Computed values

compound & symmetry & case & functional & remark & result & expt. \\
\hline
CaF2-type Ga$_{2}$Pt & - & at the lattice parameters of AuGa$_{2}$ & DFT (r2SCAN) & - & electron-phonon coupling constant λ 0.789; electrons' mean free path at 300 K 6.423 nm & - \\
B2 MgLa & - & - & DFT (PBEsol) & - & electron-phonon coupling constant λ 0.495; electrons' mean free path at 300 K 3.758 nm & - \\
bcc Rb & - & at a pressure of 6 GPa & DFT (PBEsol) & - & electron-phonon coupling constant λ 0.132; electrons' mean free path at 300 K 22.19 nm & - \\
fcc Ca & Fm-3m & -4.5% biaxial strain in the (001) plane, other dimensions held & DFT (r2SCAN) & doubtful & electron-phonon coupling constant λ 0.144 & - \\
MoReTaP$_{3}$ & P$\bar{6}$, hexagonal & - & DFT (PBEsol) & doubtful & electron-phonon coupling constant λ 0.325 & - \\
B2 AlRu & Pm$\bar{3}$m, cubic & ε_[110] = +0.8%, uniaxial & DFT (PBEsol) & - & electron-phonon coupling constant λ 0.372; electrons' mean free path at 300 K 8.675 nm & - \\
CsCl-type RhMg & Pm$\bar{3}$m, cubic & - & DFT (r2SCAN) & - & electron-phonon coupling constant λ 0.193; electrons' mean free path at 300 K 18.01 nm & - \\
Ag & Fm-3m & +4.5% shear strain between [001] and [110] & DFT (PBEsol) & - & electron-phonon coupling constant λ 0.123; electrons' mean free path at 300 K 52.45 nm & unstrained Ag (Fm-3m): electron–phonon coupling constant = 0.1 (empirical, from tunnelling, Tc and specific heat) \\
B1 ScS & - & at a pressure of 2 GPa & DFT (PBEsol) & doubtful & electron-phonon coupling constant λ 0.718 & ScS (rocksalt, Fm-3m) at ambient pressure: electron–phonon coupling constant = 0.61 (ceramic, by McMillan's formula, specific heat with McMillan formula) \\
MoNb & Pm$\bar{3}$m, cubic & (1+1) SL & DFT (r2SCAN) & - & electron-phonon coupling constant λ 0.288; electrons' mean free path at 300 K 15.43 nm & - \\
MgAlSi & P4/nmm & - & DFT (PBEsol) & doubtful & electron-phonon coupling constant λ 0.459; electrons' mean free path at 300 K 10.74 nm & - \\
face-centered cubic Pt & - & at a pressure of 10 GPa & DFT (PBEsol) & - & electron-phonon coupling constant λ 0.491; electrons' mean free path at 300 K 6.731 nm & Pt (Fm-3m) at ambient pressure: electron–phonon coupling constant = 0.6 (empirical, from tunnelling, Tc and specific heat) \\
MoW & P2$_{1}$/m, monoclinic & - & DFT (PBEsol) & - & electron-phonon coupling constant λ 0.340; electrons' mean free path at 300 K 14.73 nm & - \\
face-centered cubic Pd & - & at a pressure of 4 GPa & DFT (PBEsol) & - & electron-phonon coupling constant λ 0.331; electrons' mean free path at 300 K 8.012 nm & - \\
LaZn & Pm$\bar{3}$m, cubic & - & DFT (PBEsol) & doubtful & electron-phonon coupling constant λ 0.796; electrons' mean free path at 300 K 3.000 nm & - \\
rock-salt ZrN & Fm-3m & at 5 GPa & DFT (r2SCAN) & - & electron-phonon coupling constant λ 0.813; electrons' mean free path at 300 K 5.125 nm & ZrN (Fm-3m) at ambient pressure: electron–phonon coupling constant = 0.67 \\
γ′-Co$_{3}$Ta & - & - & DFT (PBEsol) & - & electron-phonon coupling constant λ 0.180; electrons' mean free path at 300 K 9.831 nm & - \\
C54 TiSi2 & Fddd & +1.5% uniaxial strain along [010] & DFT (PBEsol) & - & electron-phonon coupling constant λ 0.285; electrons' mean free path at 300 K 11.70 nm & - \\
AlB2-type ZrB2 & P6/mmm & +1.6% uniaxial strain along [11-20] & DFT (r2SCAN) & - & electron-phonon coupling constant λ 0.130; electrons' mean free path at 300 K 45.38 nm & - \\
TaN & P$\bar{6}$2m, hexagonal & under +3% shear between [11$\bar{2}$0] and [1$\bar{1}$00] & DFT (PBEsol) & - & electron-phonon coupling constant λ 0.115; electrons' mean free path at 300 K 32.74 nm & - \\
TaWC$_{2}$ & Imm2, orthorhombic & - & DFT (PBEsol) & - & electron-phonon coupling constant λ 0.622; electrons' mean free path at 300 K 3.628 nm & - \\
fcc Cu & - & at a pressure of 16 GPa & DFT (r2SCAN) & - & electron-phonon coupling constant λ 0.107; electrons' mean free path at 300 K 46.99 nm & Cu (Fm-3m) at ambient pressure: electron–phonon coupling constant = 0.13 (average over Fermi surface) \\
rock-salt TiN & Fm-3m & - & DFT (PBEsol) & - & electron-phonon coupling constant λ 0.672; electrons' mean free path at 300 K 4.339 nm & - \\
CsCl-type AuMg & - & - & DFT (r2SCAN) & - & electron-phonon coupling constant λ 0.392; electrons' mean free path at 300 K 16.03 nm & - \\